When HfZrMo4 (space group F-43m) is calculated with r2SCAN, the V/N is 18.1 A^3/atom.
We ran LDA on RuF2Cl2 (space group Cmmm, #65) (remark: not the ground state) and found that its V/N is 15.9 A^3/atom.
We ran r2SCAN on ScPtZnIn (space group F-43m, #216) and found that its V/N is 17.5 A^3/atom.
When Sc2TiMnRh2 (space group P-3m1) is calculated with PBEsol, the V/N is 15.0 A^3/atom.
When Ti2Nb5Mo4 (space group C2/m, #12) is calculated with r2SCAN, the V/N is 16.8 A^3/atom.
We ran r2SCAN+rVV10 on CdZn2Se3 (space group Cmc2_1, #36) and found that its V/N is 24.2 A^3/atom.
We ran r2SCAN on Y16Hf15SiO56 (space group R-3m) and found that its V/N is 12.8 A^3/atom.
We ran r2SCAN on CaIn3 (space group Pm-3m, #221) (NSP calculation) and found that its V/N is 25.6 A^3/atom.
When CoPt6Ni5 (space group Cmmm, #65) is calculated with PBEsol, the V/N is 12.9 A^3/atom.
We ran PBEsol on MgScNi (space group I4mm, #107) and found that its V/N is 17.5 A^3/atom.
We ran r2SCAN on PtHfIrO6 (space group Pca2_1, #29) and found that its V/N is 11.2 A^3/atom.
When YPt2Si (space group Pnma, #62) is calculated with r2SCAN, the V/N is 17.4 A^3/atom.
We ran r2SCAN on BiSnPS6 (space group R3, #146) and found that its V/N is 22.6 A^3/atom.
We ran PBEsol on NiPd6InTe (space group I4/mmm, #139) and found that its V/N is 15.7 A^3/atom.
We ran PET-OMat (a learned potential that was trained on PBE), at its own relaxed structure and not DFT's on orthorhombic BaH2 and found that its V/N is 18.8 A^3/atom. Measurements on it find a volume of 18.54 Å³/atom (diffraction).
When TiNiGa (space group P6_3/mmc, #194) is calculated with r2SCAN, the V/N is 13.6 A^3/atom. In experiments on TiNiGa (P-62m), the volume is 14.08 Å³/atom (diffraction).
When MgIrZnSi (space group P-6m2) is calculated with r2SCAN, the V/N is 15.5 A^3/atom.
We ran r2SCAN on TaSiO4 (space group P1) and found that its V/N is 13.9 A^3/atom.
We ran r2SCAN+rVV10 on C10H10Ag3N3O12S2 (space group Pc, #7) and found that its V/N is 10.5 A^3/atom.
When Sn2PbGeSe8 (space group P2/m, #10) is calculated with LDA, the V/N is 23.0 A^3/atom.
When KTl2TaCl8 (space group P-1, #2) is calculated with r2SCAN+rVV10, the V/N is 29.8 A^3/atom.
When C6H2B2Cl2O4 (space group P-1, #2) (at 2 GPa) is calculated with rVV10, the V/N is 11.4 A^3/atom. Experiment gives C6H2B2Cl2O4 (P-1) at ambient pressure a volume of 13.04 Å³/atom (100 K, diffraction).
When C10H9F2N3O (space group P-1) is calculated with r2SCAN+rVV10, the V/N is 9.4 A^3/atom.
When CoRh5Zn4 (space group P4/mmm, #123) is calculated with r2SCAN, the V/N is 13.3 A^3/atom.
When MoCr4 (space group I4/m, #87) is calculated with r2SCAN, the V/N is 13.5 A^3/atom.
We ran r2SCAN on MoRh7 (space group Fm-3m, #225) and found that its V/N is 13.9 A^3/atom.
When Sc2HO (space group I4_1/amd, #141) is calculated with r2SCAN, the V/N is 11.3 A^3/atom.
When B2 RhGa (space group Pm-3m) is calculated with r2SCAN, the V/N is 13.5 A^3/atom. In the lab, it shows a volume of 13.55 Å³/atom (diffraction).
When Sr2Bi2O7 (space group Imma, #74) (-1.6% [001] uniaxial strain) is calculated with optB88-vdW, the V/N is 15.7 A^3/atom.
When Tl3HgSe2 (space group C2/m) is calculated with r2SCAN+rVV10, the V/N is 28.6 A^3/atom.
When Rb2Si2Se5 (space group C2/c, #15) (-2.4% isotropic strain within the (001) plane) is calculated with HSE06, the V/N is 33.6 A^3/atom.
When NbRuIrMo (space group Pmmm) is calculated with vdW-DF-C09, the V/N is 15.0 A^3/atom.